Q: What does r2SCAN+rVV10 give for ordered KHg0.5Cd0.5Br3 (space group R3)?
A: The mean atomic volume is 31.6 Å³ per atom.

Q: What does DFT (LDA) give for Co1 Ge1 Mn2 (space group F-43m) (under 8 GPa)?
A: The mean atomic volume is 10.6 Å³ per atom.

Q: What does DFT-r2SCAN give for ordered Mg0.5Cd0.5S (space group Pmn2_1)?
A: The mean atomic volume is 22.0 Å³ per atom.

Q: What does DFT-r2SCAN give for Al1 Ba1 Ga2 Zn1 (space group I-4m2)?
A: The mean atomic volume is 22.1 Å³ per atom.

Q: What does DFT-PBEsol give for As1 La1 Pt5 (space group P4/mmm)?
A: The mean atomic volume is 17.5 Å³ per atom.

Q: What does BEEF-vdW give for Al1 Mo2 Rh1 (space group P4/mmm)?
A: The mean atomic volume is 15.1 Å³ per atom.

Task: estimate the DFT-r2SCAN result for N5 Sc8 (space group R-3m).
Answer: mean atomic volume 14.6 Å³ per atom

Task: estimate the DFT (LDA) result for CdSe (space group R3m).
Answer: mean atomic volume 27.5 Å³ per atom
In the lab, CdSe (P63mc) shows a volume of 28.05 Å³/atom (diffraction).

Q: What does DFT-r2SCAN give for Ga1 Ge1 Mg2 (space group Amm2)?
A: The mean atomic volume is 19.7 Å³ per atom.

Q: What does r2SCAN+rVV10 give for C15H18O2S (space group P2_1)?
A: The mean atomic volume is 9.3 Å³ per atom.

Q: What does r2SCAN+rVV10 give for As2 O1 Sr4 (space group I4/mmm)?
A: The mean atomic volume is 27.1 Å³ per atom.

Task: estimate the DFT-r2SCAN result for CsAg (space group Fm-3m).
Answer: mean atomic volume 54.9 Å³ per atom